DFT results

| Crystal | Space group | Case | experiment | Method | Remark | Result |
|---|---|---|---|---|---|---|
| Tl$_2$PbHgSe$_4$ | I-42m | - | - | r2SCAN+rVV10 | - | density 8.37 g/cm³; energy above competing phases 88 meV/atom; cohesive energy 2.75 eV/atom |
| TiTaO4 | Cmmm | no spin | - | DFT-PBE | - | bulk modulus 211 GPa |
| CaAgSb | Pnma | - | - | DFT (r2SCAN) | - | density 5.98 g/cm³; energy above competing phases 7 meV/atom; cohesive energy 3.30 eV/atom |
| ScGa$_2$AlN$_4$ | P-42m | - | - | DFT-PBEsol | - | hole mass (harmonic mean over directions) 1.616 m_e; shear modulus (Hill average) 74.31 GPa; Young's modulus (Hill average) 195.5 GPa; elastic constant C11 238.1 GPa; elastic constant C12 149.9 GPa |
| AgInS2 | R-3m | - | - | DFT-PBEsol | - | lowest optical phonon at the zone centre (negative if imaginary) 76.12 cm⁻¹ |
| Mg2Cu2ZnSi | Cmcm | - | - | PET-MAD corrected by r2SCAN | - | heat of fusion per volume of the cold crystal 1.93 kJ/cm³ |
| CsCl-type VMn | - | double counting: fixed, kelvin: 600 | - | PBEsol+DMFT at 600 K with a fixed double counting | - | magnetic ions' share of the states at the poorer edge of the gap by DMFT, taken as 0 if there is no gap or a wide band sets it 0.0 %; mean lasting moment of the Mn atoms by DMFT 0.2 μB |
| TlSbS$_2$ (thallium antimony disulfide) | C2/c | - | TlSbS2 (weissbergite, P-1): density = 5.79 g/cm³ | r2SCAN+rVV10 | - | density 5.97 g/cm³; energy above competing phases 21 meV/atom; cohesive energy 3.22 eV/atom |
| RhCuAl$_2$ | P4/mmm | - | - | PET-OMat-S (machine-learned potential) | - | volume 13.4 Å³ per atom |
| Al$_4$PAs$_2$Sb | R3m | - | - | r2SCAN+D4 | - | volume 23.6 Å³ per atom |
| LuCuSn | F-43m | - | - | DFT-PBE | - | density 9.07 g/cm³; cohesive energy 4.16 eV/atom; states at Fermi level 0.16 per eV per atom |
| Hg$_2$SiTe$_4$ | I-4 | - | - | DFT (r2SCAN) | - | formation energy -0.17 eV per atom |
| Lu$_4$S$_5$ | I4/m | wavelength: 633, thickness: 200 | - | PBEsol, for the best-conducting or the mean polarisation | - | energy of the lowest plasmon for the best-conducting or the mean polarisation 1.90 eV |
| zinc-blende ZnS | F-43m | +1% biaxial strain in the (001) plane, other dimensions held | - | CHGNet 0.3.0 (machine-learned potential) | - | lowest optical phonon at the zone centre (negative if imaginary) 233.9 cm⁻¹ |
| BaAl$_2$Ge$_2$ | I4/mmm | - | - | PBEsol with the coupling to phonons | - | Sommerfeld coefficient γ 3.05 mJ/(mol K²) |
| ZnF$_2$ (zinc difluoride) | Fd-3m | - | - | DFT (r2SCAN) | - | net magnetic moment 0.00 μB per atom |
| FeAsSe | Pmn2$_1$ | double counting: fixed, kelvin: 600 | FeAsSe (P21/c): band gap = 0.6 eV (Arrhenius slope of resistivity) | PBEsol+DMFT at 600 K with a fixed double counting, paramagnetic | - | paramagnet's gap by DMFT 0.0 eV; mass enhancement by DMFT 2.2; electronic heat capacity coefficient γ by DMFT, per formula unit 19.6 mJ/(mol K²); paramagnet's largest lasting local moment along one axis by DMFT 0.8 μB; largest instantaneous local moment along one axis by DMFT 1.81 μB |
| Si$_4$GeC$_3$ | P-43m | - | - | DFT (LDA) | doubtful: it includes the strain energy of another functional's geometry | energy of mixing from SiC and SiGe in the F-43m structure 398.3 meV/atom |
| TiVO$_4$ | P-42$_1$m | - | - | DFT (LDA) | - | density of states within about 0.4 eV of the Fermi level 0.402 states/eV per atom; spin polarisation near the Fermi level 77.21 %; largest spin moment on one atom 0.994 μB |
| CsPd$_4$CdP$_2$ | P4/mmm | - | - | DFT (r2SCAN) | - | formation energy -0.45 eV per atom |
| Zr(HPO$_3$)$_2$ (zirconium phosphite) | P-3m1 | - | - | r2SCAN+rVV10 | - | density 3.08 g/cm³; cohesive energy 5.50 eV/atom |
| Pb(NO3)F | Imm2 | - | - | DFT (r2SCAN) | - | calculated band gap 3.71 eV |
| ZnSb$_2$O$_3$Cl$_2$ | Pnma | - | - | r2SCAN+rVV10 | without LO-TO splitting | highest zone-center phonon frequency 802 cm⁻¹ |
| Nb-doped WS$_2$ (10^20.4 cm⁻³) grown at 1000 °C with an anion share of 0.85 | - | - | - | VASP (PBEsol) | an upper limit | log10 of the compensating charge per cm³ 12 |